First-principles data

Tl2Ca(CO3)2 in R-3m | r2SCAN+rVV10 | cell volume per atom 14.5 Å3/atom
Cd(H2PO3)2·H2O in P-1 | r2SCAN+SOC | energy separation of the spin-split valence bands 0.00 meV | α (VB spin splitting) 0.00 eV Å | conduction-band spin splitting Δ_c 0.00 meV | spin-splitting strength α in the conduction band 0.00 eV Å
Ca4Au3Ga in Pmm2 | r²SCAN | imaginary part of the dielectric constant due to interband transitions at 0.5 eV 84 | imaginary part of the dielectric constant due to interband transitions at 0.75 eV 49 | imaginary part of the dielectric constant due to interband transitions at 1 eV 27 | imaginary part of the dielectric constant due to interband transitions at 1.25 eV 16 | imaginary part of the dielectric constant due to interband transitions at 1.5 eV 12 | imaginary part of the dielectric constant due to interband transitions at 2 eV 7.5
Ca2Ge7O16 in P-4b2, (110) surface, ending in 4 O over 2 Ge, from the bulk band edges | HSE | surface IP 9.18 eV
NiRhTe in P4/nmm | r2SCAN+rVV10 | net spin moment 0.00 μB/atom
Hf6CN2 in P-31m, (001) surface | r²SCAN | surface formation energy 2.18 J m-2
TaBe12 in I4/mmm | r²SCAN | Ta 5d PDOS at E_F (states/eV/Ta atom) 0.91
fluorite-type SnO2 in Fm-3m | MACE-MPA-0 (machine-learned potential) (remark: doubtful: it includes the strain energy of another functional's geometry) | ΔH_f -1.61 eV per atom; vs experiment: SnO2 (P42/mnm): formation enthalpy = -2.007 eV/atom (298 K, Barin thermochemical tables)
hafnium(IV) sulfide in Fd-3m, at 600 kelvin | r²SCAN | frequency below which phonons contribute 50% of κ_L 35 cm⁻¹ | frequency below which phonons contribute 90% of κ_L 69 cm⁻¹
Sc2FeRhGa4 in Amm2 | r²SCAN | density ρ 6.72 g/cm^3
PtCo2Ni2Si10 in R3m | DFT-LDA | ΔH_f -0.53 eV per atom
Pm-3m CoAl(110) on F-43m GaAs(110) | r2SCAN+rVV10 | closest atomic contact across the interface 2.36 Å | interfacial dipole shift 0.85 eV
Hg3Ga4I4 in C2/m | r2SCAN+rVV10 | N(E_F) including spin-orbit coupling 0.03 per eV per atom
Ag2InAlTe4 in I-4, electrons | r2SCAN+SOC | thermopower at 600 K for a doping level of 1e+18 cm⁻³ -319 μV K⁻¹ | thermopower at 600 K for a doping level of 1e+19 cm⁻³ -152 μV K⁻¹ | thermopower at 600 K for a doping level of 1e+20 cm⁻³ -95 μV K⁻¹
hydrogen in Pa-3, at 1 GPa | r2SCAN+D3(BJ) (remark: doubtful: two programs disagree under rVV10) | lowest Γ-point phonon frequency excluding acoustic modes (imaginary reported as negative) 118.2 cm⁻¹
Au3NbTe4 in P-43m | r2SCAN+rVV10 and r2SCAN | square of the largest thickness-shear coupling factor k 1.5 % | largest thin-film piezoelectric coefficient e_31,f 0.19 C/m² | highest figure of merit for piezoelectric energy harvesting 0.37 GPa